DFT results

## potassium iodide (KI) (Fm3̄m)
GGA-PBEsol results
mean linear thermal expansion coefficient at 300 K: 41.58 10⁻⁶/K
mean Grüneisen parameter at 300 K: 1.605
heat capacity at constant pressure at 300 K: 52.24 J/(mol K)
entropy at 298.15 K: 106.86 J/(mol K)
experimental value: linear thermal expansion coefficient 37.9 10⁻⁶/K (295 K, compiled room-temperature measurements), Grüneisen parameter 1.45 (NaCl structure, 298 K, thermodynamic), heat capacity 52.93 J/(mol K) (298 K), standard entropy 106.32 J/(mol K) (298.15 K)

## α-copper gallium oxide (CuGaO2)
r²SCAN, harmonic, at constant volume results
harmonic heat capacity at 298 K by r2SCAN: 76.8 J/(mol K)

## Y2C2HCl (Cm)
r²SCAN+rVV10, harmonic results
ratio of the lowest phonon gap's upper edge to its lower (1 if there is no gap) by r2SCAN: 1.03
zero-point energy by r2SCAN: 78.4 meV per atom
vibrational entropy at 298 K by r2SCAN: 127.2 J/(mol K)

## w-aluminum nitride (AlN), 15 GPa
PET-OMAD-S (machine-learned potential) results
entropy at 298.15 K: 19.902 J/(mol K)
experimental value: AlN (P63mc) at ambient pressure: standard entropy 20.17 J/(mol K) (298.15 K)

## F4 Mg1 Na2 (Pbam)
r²SCAN+rVV10, harmonic results
ratio of the lowest phonon gap's upper edge to its lower (1 if there is no gap) by r2SCAN: 1
zero-point energy by r2SCAN: 51.4 meV per atom
vibrational entropy at 298 K by r2SCAN: 154.0 J/(mol K)

## silver diphosphide (AgP₂) (P2₁/c)
a learned potential, quasi-harmonic to first order, at constant pressure, on a structure that the potential relaxed and DFT didn't results
heat capacity at constant pressure at 300 K by a learned potential: 66.0 J/(mol K)
experimental value: heat capacity 72.6 J/(mol K) (298.15 K)

## Al1 In1 N2 (R3̄m)
GGA-PBEsol results
lowest optical phonon at the zone centre (negative if imaginary): 184.9 cm⁻¹
mean linear thermal expansion coefficient at 300 K: 9.311 10⁻⁶/K
thermal expansion coefficient across the c axis at 300 K: 9.629 10⁻⁶/K
thermal expansion coefficient along the c axis at 300 K: 8.677 10⁻⁶/K
mean Grüneisen parameter at 300 K: 1.953
heat capacity at constant pressure at 300 K: 78.36 J/(mol K)

## As1 Be1 Na1 Ni2 (I4/mmm)
PET-OMat, harmonic (on a structure that the potential relaxed and DFT didn't) results
ratio of the lowest phonon gap's upper edge to its lower (1 if there is no gap) by a learned potential: 1.48
zero-point energy by a learned potential: 42.4 meV per atom
vibrational entropy at 298 K by a learned potential: 137.5 J/(mol K)
harmonic heat capacity at 298 K by a learned potential: 111.0 J/(mol K)

## SnSi3 (P-4m2)
GGA-PBEsol results
mean linear thermal expansion coefficient at 300 K: 3.441 10⁻⁶/K
mean Grüneisen parameter at 300 K: 0.513
heat capacity at constant pressure at 300 K: 85.44 J/(mol K)
entropy at 298.15 K: 102.00 J/(mol K)

## Li2 O8 P2 V1 (P2₁/c)
harmonic phonons (r²SCAN+U, with PBEsol+U's Born charges) results
mean phonon frequency by r2SCAN+U: 488 cm⁻¹
top of the phonon spectrum by r2SCAN+U: 1251 cm⁻¹
zero-point energy by r2SCAN+U: 90.7 meV per atom
harmonic heat capacity at 298 K by r2SCAN+U: 213 J/(mol K)

## Al1 Ga1 N2 (Pmn2₁)
PET-MAD, harmonic (on a structure that the potential relaxed and DFT didn't) results
ratio of the lowest phonon gap's upper edge to its lower (1 if there is no gap) by a learned potential: 1.08
zero-point energy by a learned potential: 88.0 meV per atom
vibrational entropy at 298 K by a learned potential: 51.6 J/(mol K)
harmonic heat capacity at 298 K by a learned potential: 64.8 J/(mol K)

## B2 Hf1 O6 Sr1 (R3̄), element: Sr
PBEsol, harmonic, at constant volume results
harmonic heat capacity at 298 K by PBEsol: 164 J/(mol K)

## Mo7 N12 W1 (Cm)
PBEsol, harmonic results
ratio of the lowest phonon gap's upper edge to its lower (1 if there is no gap) by PBEsol: 1.29
zero-point energy by PBEsol: 89.7 meV per atom
vibrational entropy at 298 K by PBEsol: 250 J/(mol K)

## Au3 La3 Sb4 (I4̄3d)
PET-MAD, harmonic, on a structure that the potential relaxed and DFT didn't results
ratio of the lowest phonon gap's upper edge to its lower (1 if there is no gap) by a learned potential: 1.13
zero-point energy by a learned potential: 16.8 meV per atom
vibrational entropy at 298 K by a learned potential: 479 J/(mol K)

## orthorhombic SrNbO₃
PBEsol+DMFT at 600 K results
magnetic ions' share of the states at the poorer edge of the gap by DMFT, taken as 0 if there is no gap or a wide band sets it: 0.0 %
electronic heat capacity coefficient by DMFT: 5.5 mJ/(mol K²)

## defect chalcopyrite HgGa2Te4 (I-4)
PET-OMAD-S (machine-learned potential) results
lowest optical phonon at the zone centre (negative if imaginary): 40.70 cm⁻¹
mean linear thermal expansion coefficient at 300 K: 8.665 10⁻⁶/K
mean Grüneisen parameter at 300 K: 0.577
heat capacity at constant pressure at 300 K: 170.03 J/(mol K)
entropy at 298.15 K: 319.69 J/(mol K)

## Ba1 Ca1 Cl4 (C2/c)
PBEsol, quasi-harmonic to first order, at constant pressure results
heat capacity at constant pressure at 300 K by PBEsol: 147.0 J/(mol K)

## Be1 Si1 Zr1 (P6₃/mmc)
PET-OMAD-S (machine-learned potential) results
lowest optical phonon at the zone centre (negative if imaginary): 183.7 cm⁻¹
mean linear thermal expansion coefficient at 300 K: 6.181 10⁻⁶/K
thermal expansion coefficient across the c axis at 300 K: 10.71 10⁻⁶/K
thermal expansion coefficient along the c axis at 300 K: -2.873 10⁻⁶/K
mean Grüneisen parameter at 300 K: 1.082
heat capacity at constant pressure at 300 K: 58.38 J/(mol K)

## Ni1 S6 Ta3 (P6₃/mcm), double counting: fixed, kelvin: 600
PBEsol+DMFT at 600 K with a fixed double counting results
magnetic ions' share of the states at the poorer edge of the gap by DMFT, taken as 0 if there is no gap or a wide band sets it: 0.0 %
electronic heat capacity coefficient by DMFT: 36 mJ/(mol K²)

## fluorite-type LaH2 (Fm-3m)
LDA results
lowest optical phonon at the zone centre (negative if imaginary): 858.1 cm⁻¹
mean linear thermal expansion coefficient at 300 K: 4.684 10⁻⁶/K
mean Grüneisen parameter at 300 K: 0.680
heat capacity at constant pressure at 300 K: 37.56 J/(mol K)
entropy at 298.15 K: 47.34 J/(mol K)
experimental value: linear thermal expansion coefficient 10.6 10⁻⁶/K (300 to 923 K), standard entropy 12.35 cal/(mol K) (298 K)

## N4 Sc1 Ti3 (Pm3̄m)
GGA-PBEsol results
mean linear thermal expansion coefficient at 300 K: 7.086 10⁻⁶/K
mean Grüneisen parameter at 300 K: 1.851
heat capacity at constant pressure at 300 K: 149.76 J/(mol K)
entropy at 298.15 K: 116.64 J/(mol K)

## NiAs-type BaO (P63/mmc)
a learned potential, harmonic, on a structure that the potential relaxed and DFT didn't results
ratio of the lowest phonon gap's upper edge to its lower (1 if there is no gap) by a learned potential: 1
zero-point energy by a learned potential: 34.2 meV per atom
vibrational entropy at 298 K by a learned potential: 65.4 J/(mol K)
experimental value: BaO (phase not stated): standard entropy 16.8 cal/(mol K) (298 K, nonstoichiometric phase)

## Sb3 Si1 Zr5 (P6₃/mcm)
PBEsol, quasi-harmonic to first order, at constant pressure, with the electrons' part, if any results
heat capacity at constant pressure at 300 K by PBEsol: 216.0 J/(mol K)

## Li1 P1 Sr1 (P6₃/mmc)
GGA-PBEsol results
entropy at 298.15 K: 87.51 J/(mol K)